First-principles data

With PBEsol, quasi-harmonic to first order, at constant pressure, with the electrons' part, if any, we obtain for TbNi2As2 (P4/nmm, No. 129) an isobaric heat capacity Cp at room temperature (PBEsol) of 121.5 J/(mol K).
Calculations on ilmenite CdTiO3 (R-3) with PET-OMAD-S (machine-learned potential) yield a frequency of the lowest Γ-point optical mode (negative values denote imaginary frequencies) of 105.8 cm^-1, an average linear thermal expansion coefficient at room temperature of 8.310 ppm/°C, a Grüneisen γ(300 K) of 1.411, a Cp at room temperature of 99.95 J/(mol K) and a standard entropy at 298.15 K of 104.90 J/(mol K). Experiment gives it a standard entropy of 104.6 J/(mol K) (hexagonal, 298 K). Experiment gives CdTiO3 (phase not stated) a heat capacity of 98.5 J/(mol K) (298 K).
Calculations on RbNbWO6 (P4_1, No. 76) with r2SCAN, quasi-harmonic to first order, at constant pressure, with the electrons' part, if any yield a heat capacity at constant pressure at room temperature (r2SCAN) of 172.8 J/(mol K).
Calculations on GaAlAs2 (P-4m2, No. 115) with DFT-PBEsol yield a frequency of the lowest Γ-point optical mode (negative values denote imaginary frequencies) of 70.98 cm^-1, an average linear thermal expansion coefficient at room temperature of 5.055 ppm/°C, a Grüneisen γ(300 K) of 0.649, a Cp at room temperature of 90.92 J/(mol K) and a standard entropy at 298.15 K of 121.52 J/(mol K).
With PET-MAD, harmonic (on a structure that the potential relaxed and DFT didn't), we obtain for Ni5Al4As (P4/mmm, No. 123) an ω_upper/ω_lower of the lowest phonon gap (MLIP, 1 if none) of 1.26, a MLIP zero-point energy E_ZPE of 37.8 meV per atom, a S_vib (298 K, MLIP) of 298 J/(mol K) and a harmonic vibrational heat capacity at T = 298 K using a machine-learning force field (MLFF) of 227 J/(mol K).
Calculations on B2AlP2Sb (P3m1, No. 156) with DFT-PBEsol yield a frequency of the lowest Γ-point optical mode (negative values denote imaginary frequencies) of 91.45 cm^-1, an average linear thermal expansion coefficient at room temperature of 3.805 ppm/°C, a linear thermal expansion coefficient perpendicular to the c axis at room temperature of 4.561 ppm/°C, a CTE ∥ c at room temperature of 2.294 ppm/°C, a Grüneisen γ(300 K) of 0.652 and a Cp at room temperature of 112.56 J/(mol K).
Calculations on NaHF2 (sodium bifluoride) (R-3m, No. 166) with DFT-PBEsol yield a frequency of the lowest Γ-point optical mode (negative values denote imaginary frequencies) of 152.3 cm^-1, an average linear thermal expansion coefficient at room temperature of 30.80 ppm/°C, a linear thermal expansion coefficient perpendicular to the c axis at room temperature of 43.72 ppm/°C, a CTE ∥ c at room temperature of 4.958 ppm/°C, a Grüneisen γ(300 K) of 1.210 and a Cp at room temperature of 70.72 J/(mol K). Experiment gives NaHF2 (R-3m) a heat capacity of 75 J/(mol K) (298 K).
Calculations on MgGeP2 (I-42d) with DFT-PBEsol yield a frequency of the lowest Γ-point optical mode (negative values denote imaginary frequencies) of 98.63 cm^-1, an average linear thermal expansion coefficient at room temperature of 2.979 ppm/°C, a Grüneisen γ(300 K) of 0.372, a Cp at room temperature of 87.32 J/(mol K) and a standard entropy at 298.15 K of 105.44 J/(mol K).
With r2SCAN+rVV10, harmonic, at constant volume, we obtain for Ni5SiSe2 (I4/mmm, No. 139) a harmonic vibrational heat capacity at 298 K calculated with r2SCAN of 180.8 J/(mol K).
Calculations on HoPd2Ge2 (I4/mmm, No. 139) with PBEsol, quasi-harmonic to first order, at constant pressure, with the electrons' part, if any yield an isobaric heat capacity Cp at room temperature (PBEsol) of 124.0 J/(mol K).
With DFT-PBEsol, we obtain for LiPd (P-6m2, No. 187) a frequency of the lowest Γ-point optical mode (negative values denote imaginary frequencies) of 191.7 cm^-1, an average linear thermal expansion coefficient at room temperature of 14.72 ppm/°C, a linear thermal expansion coefficient perpendicular to the c axis at room temperature of 12.28 ppm/°C, a CTE ∥ c at room temperature of 19.60 ppm/°C, a Grüneisen γ(300 K) of 1.455 and a Cp at room temperature of 45.10 J/(mol K).
Calculations on TbCo2Si2 (I4/mmm, No. 139) with PBEsol, harmonic yield a ratio of upper to lower edge frequency of the lowest phonon band gap (PBEsol, 1 if no gap) of 1.38, an E_ZPE from PBEsol phonons of 47.5 meV per atom and a phonon entropy at 298 K calculated with the PBEsol functional of 122.5 J/(mol K).
With PBEsol, harmonic, we obtain for IrSnAs (F-43m, No. 216) (element: Sn) a ratio of upper to lower edge frequency of the lowest phonon band gap (PBEsol, 1 if no gap) of 1.04, an E_ZPE from PBEsol phonons of 24.2 meV per atom, a phonon entropy at 298 K calculated with the PBEsol functional of 118.5 J/(mol K), a harmonic lattice specific heat at 298 K computed with the PBEsol functional of 72.0 J/(mol K), a normalized first moment of the Sn partial phonon DOS (PBEsol) of 143 cm^-1 and a single-axis r.m.s. vibration amplitude of tin at 298 K calculated with the PBEsol functional of 0.090 Å.
With PBEsol, harmonic, we obtain for SrCaSeS (P4mm) a ratio of upper to lower edge frequency of the lowest phonon band gap (PBEsol, 1 if no gap) of 1, an E_ZPE from PBEsol phonons of 28.0 meV per atom, a phonon entropy at 298 K calculated with the PBEsol functional of 140.8 J/(mol K) and a harmonic lattice specific heat at 298 K computed with the PBEsol functional of 95.2 J/(mol K).
Calculations on La3SnC (Pm-3m) with r2SCAN, harmonic, at constant volume yield a harmonic vibrational heat capacity at 298 K calculated with r2SCAN of 119.5 J/(mol K).
With r2SCAN+rVV10, harmonic, we obtain for Ba2HfS4 (I4/mmm, No. 139) an upper-to-lower edge frequency ratio of the lowest phonon band gap (r2SCAN, 1 if no gap) of 1.17, a DFT-r2SCAN zero point energy of 29.2 meV per atom, a r2SCAN vibrational entropy at 298 K of 266.0 J/(mol K) and a harmonic vibrational heat capacity at 298 K calculated with r2SCAN of 163.8 J/(mol K).
Calculations on Sn2ClF7 (P4mm) with r2SCAN+rVV10, harmonic yield an upper-to-lower edge frequency ratio of the lowest phonon band gap (r2SCAN, 1 if no gap) of 1.27, a DFT-r2SCAN zero point energy of 49.8 meV per atom and a r2SCAN vibrational entropy at 298 K of 276 J/(mol K).
With PET-OMAD-S (machine-learned potential), we obtain for body-centered cubic tantalum (Ta) (at a pressure of 12 GPa) an average linear thermal expansion coefficient at room temperature of 6.999 ppm/°C, a Grüneisen γ(300 K) of 1.911, a Cp at room temperature of 24.46 J/(mol K) and a standard entropy at 298.15 K of 40.38 J/(mol K). Measurements on Ta (Im-3m) at ambient pressure find a Grüneisen parameter of 1.64 (300 K, thermodynamic value), a heat capacity of 25.4 J/(mol K) (298 K) and a standard entropy of 9.94 cal/(mol K) (single crystal, 298 K). Measurements on Ta (bcc, Im-3m) at ambient pressure find a linear thermal expansion coefficient of 6.5 10⁻⁶/K (293 K).
With PBEsol, harmonic, at constant volume, we obtain for NaAgBi2S4 (C2/m, No. 12) (element: Ag) a harmonic lattice specific heat at 298 K computed with the PBEsol functional of 191.2 J/(mol K).
With self-consistent phonons (a learned potential corrected by r2SCAN, on DFT's structure as the potential relaxed it when warm), we obtain for Rb2ZrF6 (rubidium hexafluorozirconate) (P-3m1, No. 164) (temperature: 300) a lowest static mode wavenumber in the superlattice at room temperature from SCPH using an r2SCAN-corrected machine-learned force field of 30 cm^-1, a SCPH static frequency of the lowest cell-doubling phonon at room temperature with an r2SCAN-corrected MLIP of 42 cm^-1, a lowest static optical phonon frequency at Γ (SCPH, r²SCAN-corrected potential, 300 K) of 49 cm^-1, a SCPH anharmonicity parameter σ at room temperature with an interatomic potential corrected to the r2SCAN level of 0.30, a SCPH lattice vibrational free energy at room temperature (r2SCAN-corrected machine-learned force field) of -16.7 meV per atom and a SCPH vibrational entropy S_vib at room temperature (r2SCAN-corrected potential) of 297.9 J/(mol K).
Calculations on Na2CrH2F8 (C2/m, No. 12) with harmonic phonons (r2SCAN+U, with PBEsol+U's Born charges) yield a phonon entropy at 298 K calculated with r²SCAN+U of 285 J/(mol K), a wavenumber of the softest cell-doubling mode from r²SCAN+U (negative when imaginary) of 65 cm^-1, a high-to-low edge ratio of the lowest vibrational band gap in r2SCAN with a Hubbard U correction (1 if no gap exists) of 1.13, a max. phonon frequency at q = 0 (r2SCAN+U, without NAC) of 3202 cm^-1, a largest imaginary phonon frequency (r2SCAN+U, reported as negative, 0 if none) of 0 cm^-1 and a softest zone-centre optic mode frequency (r²SCAN+U, negative when imaginary) of 83 cm^-1.
With PET-MAD, harmonic (on a structure that the potential relaxed and DFT didn't), we obtain for Mg2NF (R-3m) an ω_upper/ω_lower of the lowest phonon gap (MLIP, 1 if none) of 1, a MLIP zero-point energy E_ZPE of 63.1 meV per atom, a S_vib (298 K, MLIP) of 82.8 J/(mol K) and a harmonic vibrational heat capacity at T = 298 K using a machine-learning force field (MLFF) of 78.0 J/(mol K).
With DFT-PBEsol, we obtain for CsCl-type LuMg an average linear thermal expansion coefficient at room temperature of 14.35 ppm/°C, a Grüneisen γ(300 K) of 1.246, a Cp at room temperature of 49.76 J/(mol K) and a standard entropy at 298.15 K of 80.52 J/(mol K).
With DFT-PBEsol, we obtain for YLuNi2Sb2 (P-4m2, No. 115) an average linear thermal expansion coefficient at room temperature of 10.43 ppm/°C, a Grüneisen γ(300 K) of 1.661, a Cp at room temperature of 145.08 J/(mol K) and a standard entropy at 298.15 K of 208.80 J/(mol K).
Calculations on Lu2ScIr3 (P-3m1) with PBEsol, harmonic yield a ratio of upper to lower edge frequency of the lowest phonon band gap (PBEsol, 1 if no gap) of 1.36, an E_ZPE from PBEsol phonons of 24.9 meV per atom, a phonon entropy at 298 K calculated with the PBEsol functional of 229.2 J/(mol K) and a harmonic lattice specific heat at 298 K computed with the PBEsol functional of 144.0 J/(mol K).
Calculations on Li2AuIn (F-43m) with PET-OMAD-S (machine-learned potential) yield a frequency of the lowest Γ-point optical mode (negative values denote imaginary frequencies) of 118.3 cm^-1, an average linear thermal expansion coefficient at room temperature of 20.75 ppm/°C, a Grüneisen γ(300 K) of 1.669, a Cp at room temperature of 93.76 J/(mol K) and a standard entropy at 298.15 K of 136.96 J/(mol K).
With DFT-PBEsol, we obtain for NaYSe2 (R-3m, No. 166) a frequency of the lowest Γ-point optical mode (negative values denote imaginary frequencies) of 123.1 cm^-1, an average linear thermal expansion coefficient at room temperature of 18.26 ppm/°C, a linear thermal expansion coefficient perpendicular to the c axis at room temperature of 13.62 ppm/°C, a CTE ∥ c at room temperature of 27.53 ppm/°C, a Grüneisen γ(300 K) of 1.390 and a Cp at room temperature of 98.16 J/(mol K).
With DFT-PBEsol, we obtain for zinc-blende AlP (F-43m) an average linear thermal expansion coefficient at room temperature of 2.893 ppm/°C, a Grüneisen γ(300 K) of 0.451, a Cp at room temperature of 41.32 J/(mol K) and a standard entropy at 298.15 K of 42.46 J/(mol K). When AlP (F-43m) is measured, the linear thermal expansion coefficient is 4.5 10⁻⁶/K (zinc blende), the heat capacity is 42 J/(mol K) (zincblende, 298.15 K) and the standard entropy is 11.3 cal/(mol K) (298 K).
With DFT-PBEsol, we obtain for antifluorite magnesium stannide (Mg2Sn) (at a pressure of 1 GPa) a frequency of the lowest Γ-point optical mode (negative values denote imaginary frequencies) of 198.2 cm^-1, an average linear thermal expansion coefficient at room temperature of 14.71 ppm/°C, a Grüneisen γ(300 K) of 1.359, a Cp at room temperature of 71.91 J/(mol K) and a standard entropy at 298.15 K of 100.98 J/(mol K). In the lab, Mg2Sn (Fm-3m) at ambient pressure shows a linear thermal expansion coefficient of 15 10⁻⁶/K (293 K), a Grüneisen parameter of 1.27 (high-temperature value, thermal expansion), a heat capacity of 72.5 J/(mol K) (300 K) and a standard entropy of 101.5 J/(mol K) (298 K).
With PET-OMAD-S (machine-learned potential), we obtain for bcc niobium (Nb) an average linear thermal expansion coefficient at room temperature of 8.298 ppm/°C, a Grüneisen γ(300 K) of 1.615, a Cp at room temperature of 24.30 J/(mol K) and a standard entropy at 298.15 K of 37.40 J/(mol K). In the lab, it shows a linear thermal expansion coefficient of 7.31 10⁻⁶/K (bcc, 291 to 573 K), a Grüneisen parameter of 1.7, a heat capacity of 24.5 J/(mol K) (298 K) and a standard entropy of 36.4 J/(mol K) (298.15 K, evaluated compilation).
Calculations on SrMg5Sn3 (P4/mmm, No. 123) (element: Sr) with PBEsol, harmonic yield a ratio of upper to lower edge frequency of the lowest phonon band gap (PBEsol, 1 if no gap) of 1, an E_ZPE from PBEsol phonons of 25.7 meV per atom, a phonon entropy at 298 K calculated with the PBEsol functional of 353.7 J/(mol K), a normalized first moment of the Sr partial phonon DOS (PBEsol) of 76 cm^-1, a strontium mean force constant ⟨F⟩ calculated with PBEsol of 31 N/m and a single-axis r.m.s. vibration amplitude of strontium at 0 K calculated with the PBEsol functional of 0.0523 Å.
Calculations on ScReAl (Imma, No. 74) with PBEsol, quasi-harmonic to first order, at constant pressure, with the electrons' part, if any yield an isobaric heat capacity Cp at room temperature (PBEsol) of 70.5 J/(mol K).